First-principles data

We ran r²SCAN on stannite CuZn2InS4 and found that its cell volume per atom is 20 A^3/atom.

We ran r²SCAN on SrCuScS3 (P2_1/m, #11) and found that its nearest-neighbour Cu–S distance is 2.30 angstrom, its nearest-neighbour Sc–S distance is 2.56 angstrom and its nearest-neighbour Sr–S distance is 2.99 angstrom.

We ran HSE on the KNOF2 (001) surface (Pnma, #62) (outermost layer O, subsurface N, 2 F, K and O, from the bulk band edges) and found that its CBM depth below vacuum is 2.6 eV.

We ran r²SCAN on Cu4Be3Zn (P4/mmm, #123) and found that its Fermi velocity (RMS average) is 11.39 10⁵ m/s, its intraband plasma frequency for a-axis polarisation is 9.00 eV, its plasma frequency ωp along b is 9.00 eV and its ωp (E ∥ c) is 8.57 eV.

We ran r²SCAN on Mg2InTaO6 (R3) and found that its ΔHf is -2.8 eV/atom.

We ran r²SCAN on the (110) surface of AgTeO2(NO3) (Pbcn) (ending in Ag over 2 O, from the bulk band edges) and found that its valence band maximum below the vacuum level is 6.4 eV.

When Fr3MnH6 (Fm-3m, #225) is calculated with r²SCAN, the m(Mn) is 3.00 μB.

We ran r²SCAN on NaAg3SiSe4 (P-43m, #215) (on the lattice of NaAg3TiSe4) and found that its lowest zone-center optical phonon frequency (negative if imaginary) is -40.58 1/cm and its optical birefringence (extraordinary minus ordinary) is 0.000.

We ran r²SCAN+rVV10 on Cs3GeCl7 (P4/mbm) and found that its ΔHf is -1.8 eV/atom.

We ran r²SCAN on Sb2O5 (Cmmm, #65) and found that its E_hull is 90 meV atom⁻¹, its E_coh is 4.08 eV/atom, its theoretical density is 5.67 g/cm^3 and its ΔEf with SOC is -1.313 eV/atom. In the lab, Sb2O5 (C2/c) shows a cohesive energy of 4.2 eV per atom, a density of 6.7 g/cm³ and a formation enthalpy of -971.9 kJ/mol (298 K, Barin thermochemical tables).

We ran r²SCAN+rVV10 on NiSi(001) with a Ti2AlC(0001) overlayer and found that its W_sep is 4.25 J/m2, its shortest distance across the interface is 2.40 angstrom and its contact potential difference Φ(Ti2AlC) − Φ(NiSi) is 0.163 eV.

We ran r²SCAN on Y2RuPd3Si4 (P-4m2, #115) and found that its elastic stiffness constant C11 is 241 GPa, its elastic stiffness constant C12 is 95.5 GPa, its elastic stiffness constant C13 is 109 GPa, its elastic stiffness constant C33 is 256 GPa, its elastic stiffness constant C44 is 82.2 GPa and its elastic stiffness constant C66 is 86.5 GPa.

When Cu2HgSnTe2Se2 (C2, #5) is calculated with the study of doping limits (r²SCAN, against HSE06's band edges), the n-type doping limit (E_CBM − EF) is -0.12 eV and the p-type Fermi-level pinning energy above the valence-band maximum is -0.01 eV.

When a Mg-on-Ga substitution in Ga3AlO6 (R-3, #148) (site 6c at 0 0 0.18) is calculated with r²SCAN with HSE06 band edges, the number of unpaired electrons per defect of charge +1 is 0.00, the number of unpaired electrons per defect of charge 0 is 1 and the number of unpaired electrons per defect of charge -1 is 0.00.

When a Si-on-Tl substitution (6-fold site) in Nb2Tl5S4Cl9 (Immm, #71) (1 in 10) is calculated with HSE, the computed width of the largest electronic gap close to EF is 1.528 eV, the computed energy separation between the highest filled and lowest empty states is 1.528 eV, the M_tot per cell is 1 μB and the maximum local spin moment is 0.432 μB.

When BaNbSbO6 (P-31c, #163) (at 600 K) is calculated with r²SCAN, the 50% quantile of the κL-weighted phonon frequency distribution is 57 1/cm and the 90% quantile of the κL-weighted phonon frequency distribution is 271 1/cm.

When idealized high-cristobalite GaPO4 is calculated with HSE, the computed electronic band gap is 6.4 eV. As measured, GaPO4 (P3121) has a band gap of 7.1 eV.

We ran r²SCAN on the In_Pt–Pt_In double antisite in LaPtIn (P-62m, #189) (charge: 0) and found that its swap energy ΔE_swap for two nearby atoms is 1.60 eV.

When K5NaNi5(P2O7)4 (P1, #1) is calculated with r²SCAN+U, the ΔHf is -2.3 eV/atom.

We ran GGA-PBEsol on CsIF6 (R-3, #148) (remark: doubtful) and found that its hole effective mass mh* harmonically averaged over directions is 3.793 mₑ.

When a slab model of the (001) surface of TaRh2 (about 12 Å thick, with Ni for the outermost Rh) is calculated with HSE, the computed electronic band gap is 0.0 eV.

When Rb4K2Fe2O5 (C2/m, #12) is calculated with r²SCAN+U, the splitting between the top valence band and the next same-spin band is 0.00 eV.

When Zr3TiO8 (I-42m, #121) is calculated with r²SCAN, the self-trapped electron level depth is 1.71 eV, the stabilization energy due to electron self-trapping is 0.80 eV and the Zr-site electron polaron level below the conduction band edge is 0.00 eV.

When LiGaSe2 (P-4m2) is calculated with PET-MAD-S 1.6 (machine-learned potential), the lowest zone-center optical phonon frequency (negative if imaginary) is 80.88 1/cm.

We ran r²SCAN on chalcopyrite AgGaS2 and found that its onset energy of strong light absorption (abs. coeff. 10/μm) is 2.974 eV, its reflectance at 589 nm is 22.00 %, its real part of the complex refractive index at 589 nm is 2.759, its Im(ñ) at 589 nm is 0.140, its real part of the complex refractive index at 193 nm is 2.570 and its Im(ñ) at 193 nm is 1.544. In experiments on it, the refractive index is 2.4 (chalcopyrite, mid-infrared).

When Fe2Pd8Pt (C2/m, #12) is calculated with r²SCAN, the Fe spin moment magnitude (with SOC) is 3.53 μB, the Pd spin moment magnitude (with SOC) is 0.32 μB, the Pt spin moment magnitude (with SOC) is 0.32 μB and the spin contribution to the total magnetic moment with SOC is 9.67 μB per formula unit.

When the cubic CdS(100)/InGaAs2(001) [zincblende (100)] interface, fit 4 is calculated with r²SCAN+rVV10 with dielectric-dependent hybrid r²SCAN band edges (remark: not checked against measurements), the valence band offset Ev(CdS) − Ev(InGaAs2) is -1.43 eV and the conduction band offset Ec(CdS) − Ec(InGaAs2) is 0.58 eV.

We ran r²SCAN+rVV10 on La3AlC3 (Pmma) and found that its number of 5d electrons per lanthanum atom in filled states is 2.0, its occupied La 5d band center relative to the Fermi level is -2.39 eV, its number of 4f electrons per lanthanum atom in filled states is 0.2, its occupied La 4f band center relative to the Fermi level is -2.03 eV, its number of 3p electrons per aluminum atom in filled states is 2.0 and its occupied Al 3p band center relative to the Fermi level is -1.83 eV.

When KCoVCl6 (C2, #5) is calculated with r²SCAN+U+rVV10, the cell volume per atom is 26 A^3/atom.

We ran r²SCAN+rVV10 on the (10-14) surface of AlSi3AsSe6 (R3m) and found that its γ_surf is 0.4 J/m2.

We ran r²SCAN on DyAuAl (Pnma, #62) and found that its elastic stiffness constant C44 is 72.4 GPa, its elastic stiffness constant C55 is 41.2 GPa and its elastic stiffness constant C66 is 46.4 GPa.

We ran r²SCAN on AuZn3 (Pmmn) and found that its ratio of absorption cross-section to particle volume for a small sphere suspended in water at wavelengths of 400 to 700 nm is 9.6 μm²/μm³ and its ratio of absorption cross-section to particle volume for a small sphere suspended in water at wavelengths of 700 to 1350 nm is 4.0 μm²/μm³.